{"compound": "F6IrSc", "space_group": "R-3", "method": "HSE", "calculated smallest valence-to-conduction band separation at the same k-point [eV]": 4.30}
{"compound": "FeRh2Zn", "space_group": "P4/mmm", "method": "r²SCAN", "magnetization M [μ_B/atom]": 0.0}
{"compound": "Ag3Ti", "space_group": "P4/mmm", "method": "GGA-PBE", "average DOS within approximately ±0.2 eV of the Fermi level [states/eV per atom]": 0.853, "mean magnitude of the group velocity on the Fermi surface [10⁵ m/s]": 3.628}
{"compound": "Pd2Si2Th", "space_group": "I4/mmm", "method": "r²SCAN", "spectral width of the hyperbolic region [eV]": 0.00, "chroma C*": 9, "CIE 1976 lightness (L*)": 76, "a*": -6, "b* value": 6, "minimum principal-axis plasma energy ħω_p,min [eV]": 4.38}
{"compound": "magnesium monoxide (MgO)", "observed": "shear modulus = 130.3 GPa (cubic), Young's modulus = 320 GPa (cubic), C11 = 291 GPa (single crystal), C12 = 93 GPa (periclase, single crystal, 298 K), C44 = 155 GPa (periclase, single crystal, 298 K, adiabatic)", "method": "GGA-PBEsol", "Voigt–Reuss–Hill shear modulus [GPa]": 127.6, "VRH Young's modulus [GPa]": 302.8, "C11 [GPa]": 300.1, "C12 [GPa]": 91.66, "C44 [GPa]": 146.0}
{"compound": "B3 zinc monoxide", "system": "-2% (111) biaxial strain", "observed": "unstrained ZnO (P63mc): volume = 11.90 Å³/atom (298 K, diffraction)", "method": "GGA-PBEsol", "volume per atom [Å³/atom]": 12}
{"compound": "Li2PtSb", "space_group": "F-43m", "method": "GGA-PBEsol", "bulk modulus [GPa]": 90}
{"compound": "ε-tantalum(III) nitride", "space_group": "P-62m", "observed": "TaN (phase not stated): formation enthalpy = -58.2 kcal/mol (298 K)", "method": "GGA-PBE", "remark": "doubtful: it includes the strain energy of another functional's geometry", "formation energy [eV per atom]": -1.4}